Simulation summary

HfAuGa [#186], element: Au
functional: PBEsol, harmonic
top-to-bottom frequency ratio of the lowest-lying gap in the PBEsol phonon spectrum (1 when there is no gap): 1.07
harmonic ZPVE at the GGA-PBEsol level: 24.4 meV/atom
vibrational entropy at 298 K (PBEsol): 117.9 J/(mol K)
average Au vibrational frequency (PBEsol): 103 1/cm
average force constant of the Au atoms from DFT-PBEsol: 149 N/m
DFT-PBEsol per-axis ⟨u²⟩^(1/2) of Au at T = 0 K: 0.0314 Å

magnesium metagermanate ilmenite (MgGeO3)
functional: PET-OMAD-S (machine-learned potential)
average linear CTE at room temperature: 7.378 ×10⁻⁶ K⁻¹
linear thermal expansion coefficient perpendicular to the c axis at room temperature: 7.387 ×10⁻⁶ K⁻¹
linear thermal expansion coefficient parallel to the c axis at room temperature: 7.358 ×10⁻⁶ K⁻¹
heat-capacity-weighted average of the mode Grüneisen parameters at room temperature: 1.240
constant-pressure heat capacity at room temperature: 90.75 J/(mol K)
third-law entropy at 298.15 K: 72.20 J/(mol K)
measured: linear thermal expansion coefficient 7.77 10⁻⁶/K (333 K, X-ray powder diffraction), linear thermal expansion coefficient 6.84 10⁻⁶/K (in the basal plane, 315 K, X-ray powder diffraction); MgGeO3 (phase not stated): standard entropy 70.5 J/(mol K) (298 K)

fluorite-type copper dialuminide (CuAl2) [#225], element: Al
functional: r2SCAN, harmonic
band-edge frequency ratio f_upper/f_lower of the first phononic bandgap calculated with r2SCAN (1 if no gap exists): 1
zero-point energy EZP from r2SCAN phonons: 43.2 meV/atom
S_vib(298 K, r2SCAN): 74.7 J/(mol K)
r2SCAN Al-projected mean phonon frequency ⟨ω⟩: 256 1/cm
aluminum mean force constant ⟨F⟩ calculated with r2SCAN: 110 N/m
single-axis r.m.s. atomic displacement √⟨u²⟩ of Al at T = 0 K (r2SCAN meta-GGA): 0.0519 Å

C54 TiSi2 [Fddd], at 8 GPa
functional: PET-OMAD-S (machine-learned potential)
minimum optical phonon frequency ω_min at the Γ point (imaginary modes negative): 168.1 1/cm
average linear CTE at room temperature: 8.747 ×10⁻⁶ K⁻¹
heat-capacity-weighted average of the mode Grüneisen parameters at room temperature: 1.689
constant-pressure heat capacity at room temperature: 63.81 J/(mol K)
third-law entropy at 298.15 K: 58.02 J/(mol K)
measured: TiSi2 (Fddd) at ambient pressure: heat capacity 65.5 J/(mol K) (298.15 K); TiSi2 (orthorhombic, Fddd) at ambient pressure: linear thermal expansion coefficient 10.4 10⁻⁶/K, standard entropy 61.1 J/(mol K) (298 K)

B2 AuZn [#221]
functional: PBEsol, quasi-harmonic to first order, at constant pressure, with the electrons' part, if any
isobaric heat capacity Cp at room temperature (PBEsol): 52.8 J/(mol K)
measured: heat capacity 52.6 J/(mol K) (298 K)

NeCs2PdI6 [#225], element: Cs
functional: PBEsol, harmonic
top-to-bottom frequency ratio of the lowest-lying gap in the PBEsol phonon spectrum (1 when there is no gap): 1.17
harmonic ZPVE at the GGA-PBEsol level: 14.4 meV/atom
vibrational entropy at 298 K (PBEsol): 572 J/(mol K)
PBEsol harmonic phonon heat capacity CV at 298 K: 245 J/(mol K)
average Cs vibrational frequency (PBEsol): 36 1/cm
DFT-PBEsol per-axis ⟨u²⟩^(1/2) of Cs at T = 298 K: 0.244 Å

K2Al2As2O7 [P-3m1]
functional: a learned potential, harmonic, at constant volume, on a structure that the potential relaxed and DFT didn't
harmonic vibrational heat capacity at T = 298 K using a machine-learning force field (MLFF): 238 J/(mol K)

HoNiSb [F-43m]
functional: self-consistent phonons (a learned potential corrected by r2SCAN, on DFT's structure as the potential relaxed it when warm)
temperature above which the structure is dynamically stable by SCPH with a machine-learning potential corrected to r2SCAN: 0.0 K
lowest static phonon frequency among unit-cell-doubling modes at 600 K from SCPH using an r²SCAN-corrected interatomic potential: 81 1/cm
static SCPH frequency of the lowest zone-center optical mode at 600 K using an r2SCAN-corrected MLIP: 155 1/cm
lowest optical phonon frequency at q = 0 in the static limit, if the mode is polar, at 600 K from SCPH with a machine-learned potential corrected to r2SCAN: 155 1/cm
static frequency of the softest supercell mode at 600 K from SCPH with an r2SCAN-corrected MLIP: 56 1/cm
SCPH vibrational entropy S_vib at 600 K (r2SCAN-corrected potential): 160.8 J/(mol K)

wurtzite zinc(II) sulfide (ZnS) [#186], P = 5 GPa
functional: PBEsol
minimum optical phonon frequency ω_min at the Γ point (imaginary modes negative): 63.20 1/cm
average linear CTE at room temperature: 3.713 ×10⁻⁶ K⁻¹
linear thermal expansion coefficient perpendicular to the c axis at room temperature: 3.943 ×10⁻⁶ K⁻¹
linear thermal expansion coefficient parallel to the c axis at room temperature: 3.254 ×10⁻⁶ K⁻¹
heat-capacity-weighted average of the mode Grüneisen parameters at room temperature: 0.551
constant-pressure heat capacity at room temperature: 44.32 J/(mol K)
measured: ZnS (phase not stated) at ambient pressure: Grüneisen parameter 0.63 (298 K), heat capacity 11 cal/(mol K); ZnS (wurtzite 2H, P63mc) at ambient pressure: linear thermal expansion coefficient 6.2 10⁻⁶/K (298 K, average coefficient)

ScZr2Sn [#63]
functional: a learned potential, quasi-harmonic to first order, at constant pressure, on a structure that the potential relaxed and DFT didn't
molar heat capacity Cp at room temperature using a machine-learning force field: 96.4 J/(mol K)

BaAlGeH [#156]
functional: PBEsol
average linear CTE at room temperature: 12.64 ×10⁻⁶ K⁻¹
heat-capacity-weighted average of the mode Grüneisen parameters at room temperature: 1.191
constant-pressure heat capacity at room temperature: 76.56 J/(mol K)
third-law entropy at 298.15 K: 108.52 J/(mol K)

Pd3S4Cl2 [#12]
functional: PET-MAD, harmonic (on a structure that the potential relaxed and DFT didn't)
edge ratio ν_high/ν_low of the lowest-lying vibrational band gap predicted by an ML potential (1 for a gapless spectrum): 1.2
MLIP zero-point energy E_ZPE: 39.8 meV/atom
vibrational entropy at 298 K from a machine-learning potential: 279.9 J/(mol K)
harmonic vibrational heat capacity at T = 298 K using a machine-learning force field (MLFF): 201.6 J/(mol K)

NbO(PO4) [P4/nmm]
functional: r2SCAN, harmonic, at constant volume
CV(298 K) from r2SCAN harmonic phonons: 114.1 J/(mol K)

Li2CdSiS4 [#82]
functional: a learned potential, harmonic, on a structure that the potential relaxed and DFT didn't
edge ratio ν_high/ν_low of the lowest-lying vibrational band gap predicted by an ML potential (1 for a gapless spectrum): 1.22
MLIP zero-point energy E_ZPE: 51.2 meV/atom
vibrational entropy at 298 K from a machine-learning potential: 200.8 J/(mol K)

YCuSn [#186]
functional: PBEsol, harmonic
top-to-bottom frequency ratio of the lowest-lying gap in the PBEsol phonon spectrum (1 when there is no gap): 1
harmonic ZPVE at the GGA-PBEsol level: 25.5 meV/atom
vibrational entropy at 298 K (PBEsol): 111.9 J/(mol K)
PBEsol harmonic phonon heat capacity CV at 298 K: 72.0 J/(mol K)

titanium(II) sulfide (TiS) [#187]
functional: PBEsol
minimum optical phonon frequency ω_min at the Γ point (imaginary modes negative): 345.6 1/cm
average linear CTE at room temperature: 7.774 ×10⁻⁶ K⁻¹
linear thermal expansion coefficient perpendicular to the c axis at room temperature: 8.296 ×10⁻⁶ K⁻¹
linear thermal expansion coefficient parallel to the c axis at room temperature: 6.732 ×10⁻⁶ K⁻¹
heat-capacity-weighted average of the mode Grüneisen parameters at room temperature: 1.465
constant-pressure heat capacity at room temperature: 42.74 J/(mol K)
measured: TiS (P63/mmc): heat capacity 48.1 J/(mol K) (298.15 K)

NaBaSb [#189]
functional: PBEsol, harmonic
top-to-bottom frequency ratio of the lowest-lying gap in the PBEsol phonon spectrum (1 when there is no gap): 1.2
harmonic ZPVE at the GGA-PBEsol level: 18.7 meV/atom
vibrational entropy at 298 K (PBEsol): 135.9 J/(mol K)
PBEsol harmonic phonon heat capacity CV at 298 K: 73.2 J/(mol K)

NaMgAs [P4/nmm]
functional: PBEsol
average linear CTE at room temperature: 23.29 ×10⁻⁶ K⁻¹
heat-capacity-weighted average of the mode Grüneisen parameters at room temperature: 1.440
constant-pressure heat capacity at room temperature: 72.45 J/(mol K)
third-law entropy at 298.15 K: 102.54 J/(mol K)

K3BaSbTe [#187]
functional: r2SCAN+rVV10, quasi-harmonic to first order, at constant pressure, with the electrons' part, if any
constant-pressure heat capacity Cp at room temperature computed with the r2SCAN functional: 155.4 J/(mol K)

ThCr2Si2-type YIr2Si2
functional: r2SCAN with the coupling to phonons
Sommerfeld constant γ from r2SCAN: 6.34 mJ/(mol K²)
measured: YIr2Si2 (P4/nmm): Sommerfeld coefficient 8 mJ/(mol K²) (from the heat capacity, on a polycrystal)

antifluorite dimagnesium stannide (Mg2Sn)
functional: PET-OMAD-S (machine-learned potential)
average linear CTE at room temperature: 17.18 ×10⁻⁶ K⁻¹
heat-capacity-weighted average of the mode Grüneisen parameters at room temperature: 1.424
constant-pressure heat capacity at room temperature: 72.54 J/(mol K)
third-law entropy at 298.15 K: 108.12 J/(mol K)
measured: linear thermal expansion coefficient 16 10⁻⁶/K (300 K), Grüneisen parameter 1.27 (high-temperature value, thermal expansion), heat capacity 72.5 J/(mol K) (300 K), standard entropy 101.5 J/(mol K) (298 K)

ordered Mg0.5Zn0.5O [#166]
functional: PET-OMAD-S (machine-learned potential)
minimum optical phonon frequency ω_min at the Γ point (imaginary modes negative): 174.2 1/cm
average linear CTE at room temperature: 13.95 ×10⁻⁶ K⁻¹
linear thermal expansion coefficient perpendicular to the c axis at room temperature: 14.70 ×10⁻⁶ K⁻¹
linear thermal expansion coefficient parallel to the c axis at room temperature: 12.44 ×10⁻⁶ K⁻¹
heat-capacity-weighted average of the mode Grüneisen parameters at room temperature: 2.083
constant-pressure heat capacity at room temperature: 41.22 J/(mol K)

hcp ruthenium metal (Ru) [#194], P = 6 GPa
functional: PET-OMAD-S (machine-learned potential)
minimum optical phonon frequency ω_min at the Γ point (imaginary modes negative): 212.8 1/cm
average linear CTE at room temperature: 5.434 ×10⁻⁶ K⁻¹
linear thermal expansion coefficient perpendicular to the c axis at room temperature: 3.950 ×10⁻⁶ K⁻¹
linear thermal expansion coefficient parallel to the c axis at room temperature: 8.400 ×10⁻⁶ K⁻¹
heat-capacity-weighted average of the mode Grüneisen parameters at room temperature: 1.968
constant-pressure heat capacity at room temperature: 23.03 J/(mol K)
measured: Ru (P63/mmc) at ambient pressure: linear thermal expansion coefficient 6.4 10⁻⁶/K (298 K); Ru (cph, P63/mmc) at ambient pressure: heat capacity 23.3 J/(mol K) (273 K); Ru (hcp, P63/mmc) at ambient pressure: linear thermal expansion coefficient 6.7 10⁻⁶/K (in the basal plane, 300 K); Ru (hexagonal, P63/mmc) at ambient pressure: linear thermal expansion coefficient 8.8 10⁻⁶/K (along c, 323 K)

La2S3 [P-3m1]
functional: PET-OMAD-S (machine-learned potential)
minimum optical phonon frequency ω_min at the Γ point (imaginary modes negative): 60.70 1/cm
average linear CTE at room temperature: 9.587 ×10⁻⁶ K⁻¹
heat-capacity-weighted average of the mode Grüneisen parameters at room temperature: 1.016
constant-pressure heat capacity at room temperature: 119.85 J/(mol K)
third-law entropy at 298.15 K: 191.10 J/(mol K)
measured: La2S3 (Ce2S3 type, I-43d): standard entropy 39.43 cal/(mol K) (298 K); La2S3 (phase not stated): linear thermal expansion coefficient 9.9 10⁻⁶/K (300 to 1350 K, dilatometry), heat capacity 28.894 cal/(mol K) (298 K)